r2SCAN meta-GGA gives RhReW2 [Pmm2, #25] (NSP calculation) a ρ of 18.12 g/cc, a cohesive energy (E_coh) of 7.15 eV/atom and a total density of states (TDOS) at EF of 0.77 per eV per atom. r2SCAN+rVV10 predicts that Ta4SiTe4 [P4/mcc] has an atomic volume of 29.6 Å^3/atom. In experiments on Ta4SiTe4 (Pbam), the volume is 25.67 Å³/atom (diffraction).